Computed values

crystal	symmetry	system	theory	remark	result	measured
YAgZn4	P6/mmm	-	r²SCAN	-	Y-4d N(E<sub>F</sub>) per eV per Y atom 1.20; Ag-4d N(E<sub>F</sub>) per eV per Ag atom 0.045; Zn-3d N(E<sub>F</sub>) per eV per Zn atom 0.009	-
half-Heusler IrTiAs	F-43m	-	GGA-PBEsol	-	min. optical phonon freq. at Γ (imag. as negative) 205.1 1/cm; birefringence (n<sub>e</sub> − n<sub>o</sub>) 0.000	-
sodalite-type Sr<sub>4</sub>Al<sub>6</sub>O<sub>16</sub>S	I-43m	-	r²SCAN	-	bulk modulus K 87 GPa	-
Dy7Co4InGe12	P4/m	-	r²SCAN	-	average Bader volume of Dy 16.6 Å3; average Bader volume of Co 13.9 Å3; average Bader volume of In 26.2 Å3; average Bader volume of Ge 20.5 Å3	-
Ti-Rh-Zn compound Ti<sub>2</sub>Rh<sub>9</sub>Zn	P4/mmm	-	r²SCAN	-	reflectance at 450 nm 66 %; reflectance at 550 nm 66 %; reflectance at 633 nm 69 %; reflectance at 650 nm 69 %	-
TbAuGe (terbium gold germanide)	P6<sub>3</sub>mc	-	r²SCAN	-	imaginary part of the dielectric constant due to interband transitions at 0.5 eV 14; imaginary part of the dielectric constant due to interband transitions at 0.75 eV 12; imaginary part of the dielectric constant due to interband transitions at 1 eV 11; imaginary part of the dielectric constant due to interband transitions at 1.25 eV 13; imaginary part of the dielectric constant due to interband transitions at 1.5 eV 18; imaginary part of the dielectric constant due to interband transitions at 2 eV 43	-
Sc2Zr3	R-3m	-	r²SCAN	-	V/N 24 Å^3/atom	-
Rb<sub>2</sub>ZrS<sub>3</sub> (rubidium zirconium sulfide)	Cmcm	-	r2SCAN+rVV10	-	zz component of the Rb electric-field-gradient tensor in its principal axis system -3.37 ×10²¹ V/m²; quadrupole asymmetry parameter for rubidium 0.74; magnitude of C<sub>Q</sub>(Rb) 10.9 MHz; max. NQR freq. (Rb) 5.92 MHz; zz component of the Zr electric-field-gradient tensor in its principal axis system 3.71 ×10²¹ V/m²; quadrupole asymmetry parameter for zirconium 0.64	-
Pd-Ag compound Pd<sub>5</sub>Ag<sub>6</sub>	C2/m	-	r²SCAN	-	E<sub>f</sub> 0.0 eV/atom	-
Cd<sub>3</sub>K<sub>3</sub>OCl<sub>8</sub>	P1	middle dopant–dopant configuration	GGA-PBEsol	doubtful: the cells may differ in a second way, such as a distortion that only some of them made, so their differences needn't come from the stated change	E(pair) − E(isolated defects) -0.026 eV	-
Zr-Ag-Zn-Sn compound ZrAgZnSn	Pmmm	-	r²SCAN	-	shear modulus 54.1 GPa; E 138 GPa; Poisson's ratio 0.28; volumetric mass density 8.34 g/cm^3; K 103 GPa; elastic anisotropy index Aᵁ 0.25	-
hydrogen at an interfacial interstitial position in the MoSi<sub>2</sub>(110)/Si(111) contact	-	1.95×10¹⁴ cm⁻²	HSE	the contact is strongly strained; an idealized interface; the same calculation in r2SCAN failed its lab check	ΔE (main interface site → interstitial site in Si interior) 1.72 eV; relative energy of the interface interstitial (main interface site as zero) 0.00 eV; energy of an interstitial in bulk MoSi<sub>2</sub> relative to the main interface site 1.31 eV	-
Fm-3m PbSe(100) on top of Fm-3m Ar(111)	-	-	r2SCAN+rVV10 with HSE06 band edges	-	valence band offset (PbSe relative to Ar) 6.47 eV	-
2H-AlN	-	Sc<sub>Al</sub>-S<sub>N</sub> associate	HSE	at or just beyond a band edge in HSE06	acceptor ionization energy (0/-) 5.70 eV; E<sub>c</sub> − ε(0/-) -0.10 eV	-
CuAu-type InCuS<sub>2</sub>	-	under uniaxial strain of -1% in the [110] direction	r²SCAN	-	threshold energy for strong absorption (10 per micrometer) 1.942 eV; power reflection coefficient at 589 nm 26.21 %; index of refraction at 589 nm 2.937; optical constant k at λ = 589 nm 0.648; index of refraction at 193 nm 2.148; optical constant k at λ = 193 nm 2.022	unstrained InCuS2 (chalcopyrite, I-42d): refractive index = 2.6
Pnma YScO<sub>3</sub>(100) on top of F-43m ZnS(110)	-	-	r2SCAN+rVV10 with HSE06 band edges	-	valence band offset (YScO<sub>3</sub> relative to ZnS) -1.56 eV; conduction band offset (YScO<sub>3</sub> relative to ZnS) 1.34 eV	-
Pt(001) coating on TiSi<sub>2</sub>(111) (C54 type)	-	-	r2SCAN+rVV10	-	interlayer distance at the interface 0.80 Å	-
NbNiZn	Pmma	-	r²SCAN	-	D(E<sub>F</sub>) 0.44 per eV per atom	-
TiLi<sub>2</sub>TeO<sub>6</sub>	Pnn2	-	HSE	-	V/N 10 Å^3/atom	-
Si(110)–WGe<sub>2</sub> interface	-	-	r2SCAN with HSE06 band edges	-	electron barrier height 0.60 eV; hole barrier height 0.52 eV	-
AlTiV<sub>2</sub>O<sub>6</sub> (aluminum titanium vanadium oxide)	R3	-	r2SCAN+U	-	E<sub>f</sub> -2.9 eV/atom	-
MoMnSb (molybdenum manganese antimonide)	F-43m	-	r²SCAN	-	C<sub>abs</sub>/V of a small sphere in water (400–700 nm) 11 μm²/μm³; C<sub>abs</sub>/V of a small sphere in water (700–1350 nm) 3.7 μm²/μm³	-
RbPaTe<sub>3</sub> (rubidium protactinium telluride)	P6<sub>3</sub>/mmc	-	HSE	-	calculated E<sub>g</sub>^dir 0.15 eV; calculated E<sub>g</sub>^SOC 0.27 eV; calculated minimum direct band gap with spin-orbit coupling 0.27 eV	-
amorphous In<sub>2</sub>O<sub>3</sub>-SnO<sub>2</sub>-MgO (36.4 mol% MgO and 21.2 mol% In<sub>2</sub>O<sub>3</sub>, balance SnO<sub>2</sub>)	-	-	r2SCAN+rVV10	a learned potential made the glass	constant-volume specific heat (harmonic approximation, 100 K) 0.172 J g⁻¹ K⁻¹; constant-volume specific heat (harmonic approximation, 150 K) 0.263 J g⁻¹ K⁻¹; constant-volume specific heat (harmonic approximation, 200 K) 0.335 J g⁻¹ K⁻¹; constant-volume specific heat (harmonic approximation, 250 K) 0.387 J g⁻¹ K⁻¹; constant-volume specific heat (harmonic approximation, 300 K) 0.425 J g⁻¹ K⁻¹; constant-volume specific heat (harmonic approximation, 400 K) 0.473 J g⁻¹ K⁻¹	-
SrAuSb (strontium gold antimonide)	I4<sub>1</sub>md	-	r2SCAN+rVV10	-	V/N 28 Å^3/atom	SrAuSb (P63/mmc): volume = 27.40 Å³/atom (diffraction)
SrCo2B2	I4/mmm	-	r²SCAN	-	wavelength of the dip in R(λ) 470 nm; dip reflectance 27 %	-
Nb-Pt compound NbPt	Pmma	-	r²SCAN	-	unit cell dimension a 4.625 Å; lattice parameter b 2.789 Å; c-axis lattice parameter 5.031 Å; volumetric mass density 14.74 g/cm^3; average nearest-neighbour interatomic distance 2.789 Å; average distance d<sub>avg</sub> from Nb to the 12 nearest atoms 2.845 Å	-
hexagonal TbCo₃B₂	P6/mmm, hexagonal	-	r²SCAN	-	reflectance at 450 nm 47 %; reflectance at 550 nm 53 %; reflectance at 633 nm 55 %; reflectance at 650 nm 55 %	-
Ca-Ga-Sn compound Ca<sub>3</sub>Ga<sub>2</sub>Sn<sub>2</sub>	C2/m	-	r²SCAN	-	Sn 5p PDOS per atom integrated over occupied states 3.5; band center ε_5p − E<sub>F</sub> of occupied Sn states -2.07 eV	-
Ta-Nb-Al compound Ta<sub>2</sub>NbAl<sub>2</sub>	P4/mbm	-	r²SCAN	-	Ta-5d N(E<sub>F</sub>) per eV per Ta atom 0.43; Nb-4d N(E<sub>F</sub>) per eV per Nb atom 0.48; Al-3p N(E<sub>F</sub>) per eV per Al atom 0.062	-
stannite-type CdCu<sub>2</sub>SiTe<sub>4</sub>	-	(110) biaxial strain, ε = +3%	SevenNet-l3i5+D3(BJ) (machine-learned potential)	-	min. optical phonon freq. at Γ (imag. as negative) 40.86 1/cm	-
Ba<sub>2</sub>YInSe<sub>5</sub> (barium yttrium indium selenide)	Cmc2<sub>1</sub>	-	r²SCAN	-	Kurtz–Perry effective second-harmonic generation coefficient d<sub>KP</sub> 13.3 pm/V; maximum SHG coefficient d for parallel pump and harmonic polarizations 23.8 pm/V; nonlinear optical Miller delta δ<sub>M</sub> 0.101 pm/V	-